First-principles data

In the lab, MnSe (Fm-3m) shows a formation enthalpy of -154.9 kJ/mol. Within r2SCAN, MnSe (P63mc) is found to have a formation energy of -0.94 eV/atom.
Measurements on CsCrCl3 (phase not stated) find a Néel temperature of 16 K (neutron diffraction). CsCrCl3 (Cc, No. 9) (transition: Néel) was studied in r2SCAN+U fit to orders, Monte Carlo, where its Néel temperature by the fit to orders equals 120 K.
As measured, NaI (Fm-3m) has a highest zone-centre phonon of 115 cm⁻¹ (film, far-infrared transmission). Within PBE, NaI (Fm-3m, No. 225) (remark: without LO-TO splitting) is found to have a highest zone-center phonon of 103 cm-1.
Within r2SCAN+rVV10, TiNb4Sb2Te2 (C2/m, No. 12) is found to have a formation energy of -0.45 eV/atom.
Within PBEsol+DMFT at 600 K, paramagnetic, K2CuPd3O6 (R-3m, No. 166) is found to have a mass enhancement by DMFT of 2.0, an electronic heat capacity coefficient γ by DMFT, per formula unit of 26.7 mJ/(mol K²), a largest instantaneous local moment along one axis by DMFT of 1.09 μB, a paramagnet's largest lasting local moment along one axis by DMFT of 0.8 μB and a paramagnet's gap by DMFT of 0.0 eV.
Within PET-OMat, Li2Ni5ZnAl2 (R3m, No. 160) is found to have a rise of pressure for each kelvin at fixed volume and 300 K by a learned potential of 5.31 MPa/K.
Within MACE-MPA-0+D3(BJ) (machine-learned potential), a 2D sheet of In6TeSe2S3 (Cm, No. 8) (1 layer) is found to have a cleavage energy of 0.27 J/m2.
Within PET-OMAD-S (machine-learned potential), Nb3W3Al2 (R32, No. 155) is found to have a volume of 16.1 Å³/atom.